* TlMgVCl6 [C2/c]: r²SCAN+U+rVV10 μ0M 0.096 T
* AlCuBr4 [Pna21, no. 33], Se incorporated on the Br sublattice (SeBr): the study of a defect (r²SCAN+rVV10, against HSE06's band edges) photon energy at the acceptor emission maximum 1.83 eV, ΔEf of the defect at midgap under optimal growth conditions for its formation 0.94 eV
* TaLi3O4 [C2/m, no. 12], -3% biaxial strain in the (001) plane: GGA-PBEsol cell volume per atom 8.9 Å^3/atom; vs experiment: unstrained TaLi3O4 (C2/c): volume 9.43 Å³/atom (293 K, diffraction)
* InSbSe [Cm, no. 8]: r²SCAN+rVV10 Pugh's ratio B/G 1.69, longitudinal speed of sound 3.18 km s⁻¹, transverse elastic wave velocity vt 1.83 km s⁻¹, average sound speed v_avg 2.03 km s⁻¹, ΘD 196 K, amorphous limit of the lattice thermal conductivity 0.40 W m-1 K-1
* MgK3Cs3F8 [R-3m, no. 166]: r²SCAN me* in the ab plane 0.62 m_e, electron effective mass along c 1.0 m_e
* Al2CuAgO4 [P-6m2, no. 187], -3.6% biaxial strain in the (0001) plane, other dimensions held: r²SCAN lowest zone-center optical phonon frequency (negative if imaginary) 57.34 cm-1, average ε∞ 5.487, polarization-averaged long-wavelength refractive index 2.342, ne − no -0.256
* NbTaMgBa3O9 [P3m1, no. 156], at 300 K: r²SCAN 100 × F_cubic/F_harmonic at classical thermal displacements 15, % of heat-carrying phonon scattering from 4ph processes 5, wave-like tunneling share of κL in percent 9
* non-crystalline Se0.4Te0.27Sb0.23Ga0.1: r²SCAN+rVV10 (remark: a learned potential made the glass) mass density 5.381 g/cm³, Young's modulus (Y) 23.025 GPa, mean bond distance 2.651 Å, E_form -0.198 eV/atom
* ZrCuSiAs-type MnLaAsO, at 300 K: r²SCAN κ-weighted median phonon group velocity for transport along the most conductive direction 1.8 km s⁻¹, median phonon lifetime (heat-carrying modes, κ_max direction) 15 ps
* Ti2Bi [I4/mmm]: r²SCAN real part of the dielectric constant at a wavelength of 633 nm 6.4, imaginary part of the dielectric function at 633 nm 29
* BaSe2Te [Cc, no. 9]: LDA lowest zone-center optical phonon frequency (negative if imaginary) 22.91 cm-1
* Al3YN4 [Cm, no. 8]: r²SCAN elastic stiffness C44 47.2 GPa, elastic stiffness C55 43.6 GPa, elastic stiffness C66 75.6 GPa, elastic stiffness C15 -6.4 GPa, elastic stiffness C25 -1.7 GPa, elastic stiffness C35 -0.7 GPa
* Pt6Fe5Ge [Immm, no. 71]: r²SCAN mean Bader charge on iron atoms 0.77 e, mean Bader charge on platinum atoms -0.74 e, mean Bader charge on germanium atoms 0.59 e
* SrAl4O7 [C2/c], electrons: r²SCAN + spin-orbit coupling Seebeck coefficient at 600 K and a carrier concentration of 1e+18 cm⁻³ -477 μV/K, Seebeck coefficient at 600 K and a carrier concentration of 1e+19 cm⁻³ -282 μV/K, Seebeck coefficient at 600 K and a carrier concentration of 1e+20 cm⁻³ -112 μV/K
* C8H9BF5NS [P-1]: r²SCAN+rVV10 mh* along a 3.0 m_e
* AgMgSe2 [P4/mmm]: r²SCAN incompressibility 73 GPa
* CoAu2Zn5 [I4/mmm]: r²SCAN mean Bader atomic volume of cobalt 13.1 Å³, mean Bader atomic volume of gold 19.7 Å³, mean Bader atomic volume of zinc 12.4 Å³
* Fe2Be17 [R-3m], compare: mixture: RPBE V0 (RPBE) 8.32 Å^3/atom, energy of formation E_f at the RPBE level -0.096 eV/atom, RPBE max. site moment 0.52 μB
* rhombohedral Al4C3, -1.5% uniaxial strain along [1-100]: PET-OMat-S (machine-learned potential) cell volume per atom 11.6 Å^3/atom; vs experiment: unstrained Al4C3 (R-3m): volume 11.42 Å³/atom (diffraction)
* MgCdSe2 [I-42d]: HSE ΔEf -1.09 eV/atom
* MnPb2O4 [P-421c, no. 114]: r²SCAN+rVV10 ΔEf -1.66 eV/atom
* C7H9CoNO7 [P-1, no. 2]: r²SCAN+U+rVV10 elastic stiffness C24 0.2 GPa, elastic stiffness C25 -2.9 GPa, elastic stiffness C26 -23.4 GPa, elastic stiffness C34 -5.0 GPa, elastic stiffness C35 2.1 GPa, elastic stiffness C36 0.2 GPa
* Ca8Mn5Ti3O24 [P4/mmm]: r²SCAN + spin-orbit coupling spin magnetisation 0.08 T
* Lu2Te3 [Fddd, no. 70]: r²SCAN+rVV10 me* along a 0.29 m_e, electron effective mass along c 0.30 m_e, electron effective mass along b 0.36 m_e